Within DFT (r2SCAN), Ca3Mg7Pt4 in C2/m is found to have a compression modulus of 64 GPa.
Within DFT (r2SCAN), the mercury uranium oxide HgUO4 in Cmmm, #65 is found to have a compression modulus of 74 GPa.
intermetallic CaY2Au3 in P4/mmm, #123 was studied in PET-MAD-S 1.6 (machine-learned potential), where its compression modulus equals 63 GPa.
the lanthanum copper technetium oxide LaCuTc2O6 in P4_2/nmc, #137 was studied in r²SCAN+U, where its compression modulus equals 200 GPa.
the strontium tin oxide Sr4Sn4O11 in P1, #1 was studied in DFT (r2SCAN), where its compression modulus equals 100 GPa.
intermetallic Mg16Al13 in I-43m, #217 was studied in DFT (r2SCAN), where its compression modulus equals 55 GPa.
Ba4AsS2 in Cmcm, #63 was studied in DFT (r2SCAN), where its compression modulus equals 33 GPa.
Within r²SCAN+U, the strontium iron oxide Sr12Fe8O27 in P-1, #2 is found to have a compression modulus of 133 GPa.
Within DFT (r2SCAN), intermetallic MgIrGa in I2_12_12_1, #24 is found to have a compression modulus of 139 GPa.
Cu3GeTe4 in I-42m, #121 was studied in r²SCAN+rVV10, where its compression modulus equals 61 GPa.
Within rVV10, C20H12F2N4O4 in Cc is found to have a compression modulus of 15 GPa.
Y6P2TeSe3 in C2/m, #12 was studied in DFT (r2SCAN), where its compression modulus equals 78 GPa.
GdSc22NbTe12Se24 in Pm, #6 was studied in r²SCAN+rVV10, where its compression modulus equals 47 GPa.
Zr2CN4 in P-3m1, #164 was studied in DFT-PBEsol, where its compression modulus equals 170 GPa.
Within DFT (r2SCAN), Cr3CAs in Cmcm, #63 is found to have a compression modulus of 111 GPa.
Within r²SCAN+rVV10, La6GeAs5 in C2/m, #12 is found to have a compression modulus of 69 GPa.
Within r²SCAN+rVV10, Cs2Cu2SnSe2S2 in C2/m is found to have a compression modulus of 33 GPa.
Within r²SCAN+rVV10, (H3O)Na3(UO2)2(SeO3)4·H2O in P-1, #2 is found to have a compression modulus of 32 GPa.
the scandium palladium silicide Sc3PdSi3 in C2/m, #12 was studied in DFT (r2SCAN), where its compression modulus equals 117 GPa.
Within DFT-PBEsol, intermetallic Ta3VW2 in P4/mmm, #123 is found to have a compression modulus of 238 GPa.
Rb2Cu2CrS4 in P42/mcm was studied in DFT (r2SCAN), where its compression modulus equals 36 GPa.
Within DFT (r2SCAN), the lanthanum tin telluride La2SnTe in C2/c, #15 is found to have a compression modulus of 50 GPa.
intermetallic CaIn2Bi in P4/mmm, #123 was studied in r²SCAN+rVV10, where its compression modulus equals 42 GPa.
Ti2Ni2Cu2GaAl in P-4m2, #115 was studied in DFT (r2SCAN), where its compression modulus equals 167 GPa.
Within DFT (r2SCAN), ordered Hg0.25Zn0.75S in Pmn2_1, #31 is found to have a compression modulus of 73 GPa.
Within DFT-PBEsol, cadmium gallate (CdGa2O4) in Imma, #74 is found to have a compression modulus of 175 GPa.
Within r²SCAN+U, MnInGaO4 in Imma is found to have a compression modulus of 176 GPa.
Within DFT (r2SCAN), intermetallic YScCu2Ga2 in P-3m1, #164 is found to have a compression modulus of 96 GPa.
Within DFT-PBEsol, intermetallic La3Zn2 in I4/mmm, #139 is found to have a compression modulus of 37 GPa.
In the lab, Sb2Se3 (Pnma) shows a bulk modulus of 30 GPa (powder, pressure-volume equation of state). Within r²SCAN+rVV10, orthorhombic Sb2Se3 in Pnma is found to have a compression modulus of 26 GPa.
Within r²SCAN+rVV10, the bismuth tin sulfide Bi4SnS7 in P2_1/m, #11 is found to have a compression modulus of 33 GPa.
the titanium bismuth telluride Ti3BiTe in P4/nmm, #129 was studied in DFT (r2SCAN), where its compression modulus equals 36 GPa.